Q: What does r²SCAN+rVV10 give for C$_4$H$_9$Cl$_3$Sn (P2$_1$/m)?
A: The volume is 12.8 Å^3/atom.
Experiment gives it a volume of 13.46 Å³/atom (203 K, diffraction).

Task: estimate the MACE-MPA-0 (machine-learned potential) result for YInO3 (Pnma).
Answer: lowest Γ-point phonon frequency excluding acoustic modes (imaginary reported as negative) 50.84 cm^-1

Q: What does r²SCAN give for Ta$_4$CuGe (I422)?
A: The bulk modulus is 218 GPa.

Q: What does r²SCAN+U+rVV10 give for TlMnBrCl$_2$ (P4/mmm)?
A: The energy above the convex hull is 29 meV per atom, the density is 5.18 g/cm³ and the SOC-corrected formation energy is -1.304 eV atom⁻¹.

Task: estimate the r²SCAN result for Sc$_3$Zn$_3$C (Fd$\bar{3}$m).
Answer: Sc 3d partial density of states at the Fermi level per eV per Sc atom 0.74, Zn 3d partial density of states at the Fermi level per eV per Zn atom 0.011 and C 2p partial density of states at the Fermi level per eV per C atom 0.10

Task: estimate the r²SCAN result for SrAu$_2$Al (Pnma).
Answer: imaginary part of the interband dielectric function at 0.5 eV 80, imaginary part of the interband dielectric function at 0.75 eV 55, imaginary part of the interband dielectric function at 1 eV 39, imaginary part of the interband dielectric function at 1.25 eV 31, imaginary part of the interband dielectric function at 1.5 eV 20 and imaginary part of the interband dielectric function at 2 eV 15

Task: estimate the r²SCAN+U result for CrSb(SeO$_3$)$_4$ (P2$_1$/c).
Answer: average electron effective mass 1.20 mₑ

Q: What does r²SCAN+rVV10 give for hexagonal MoS$_2$(0001) grown on La$_2$Si$_2$O$_7$(011)?
A: The separation work is 0.343 J/m^2, the shortest interfacial contact distance is 3.15 Å and the potential step due to the interface dipole is 0.692 eV.

Q: What does r²SCAN+rVV10 with HSE06 band edges give for a Bi-site vacancy (V$_\text{Bi}$) in bismuth tetrathiophosphate (Ibca) (8e site, x = 0, y = 0.25, z = 0.36, in the growth limit that most favours the defect) (remark: further charges may be stable)?
A: The E$_f$(q = +3, E$_F$ = E$_{VBM}$) is -0.79 eV, the E$_f$(q = +2, E$_F$ = E$_{VBM}$) is -0.25 eV, the E$_f$(q = +1, E$_F$ = E$_{VBM}$) is 0.21 eV, the E$_f$(q = 0, E$_F$ = E$_{VBM}$) is 1.68 eV, the E$_f$(q = -1, E$_F$ = E$_{VBM}$) is 2.62 eV and the E$_f$(q = -3, E$_F$ = E$_{VBM}$) is 4.68 eV.

Q: What does r²SCAN give for ZrFe4Sb (F-43m)?
A: The d ln M/d ln V is 0.65 and the bulk modulus of elasticity is 152 GPa.

Q: What does GGA-PBEsol give for Cu$_2$TeSe$_6$ (P$\bar{3}$1m)?
A: The lowest Γ-point phonon frequency excluding acoustic modes (imaginary reported as negative) is 53.07 cm^-1.

Task: estimate the r²SCAN result for K2Cm2Ti3O10 (I4/mmm).
Answer: energy above the convex hull 15 meV per atom, cohesive energy E$_c$ 6.24 eV atom⁻¹, density 6.63 g/cm³, total magnetic moment 0.00 μB per formula unit and SOC-corrected formation energy -3.189 eV atom⁻¹

Q: What does r²SCAN with HSE06 band edges give for Al on the Hf site (Al$_\text{Hf}$) in BaHf$_2$O$_5$ (C2/m) (site multiplicity 4, Wyckoff letter i, coordinates 0.29, 0, 0.13)?
A: The unpaired electron count at charge +1 is 0.00, the unpaired electron count at charge 0 is 1 and the unpaired electron count at charge -1 is 0.00.

Task: estimate the r²SCAN+U shifted to the HSE06 gap result for orthorhombic LuFeO$_3$ (Pnma).
Answer: RI (long-wavelength limit) 2.20, ion-clamped dielectric constant 4.85, optical constant n at 589 nm 2.28, birefringence Δn at long wavelengths 0.053, double refraction for 589 nm light 0.062 and Abbe number V$_d$ 19

Task: estimate the r²SCAN result for Al on the Si site (Al$_\text{Si}$) in amorphous Si$_{0.3333}$O$_{0.6667}$ (site-mean value, Fermi energy at the valence band edge, chemical potentials set by face-centered cubic aluminum and by elemental silicon) (remark: the same calculation in HSE06 failed its lab check; a learned potential made the glass).
Answer: defect formation energy (q = 0) 2.44 eV and defect formation energy (q = -1) 3.59 eV

Task: estimate the r²SCAN+rVV10 result for La$_6$AlTe$_5$ (C2/m).
Answer: total DOS at the Fermi energy calculated with SOC 0.50 per eV per atom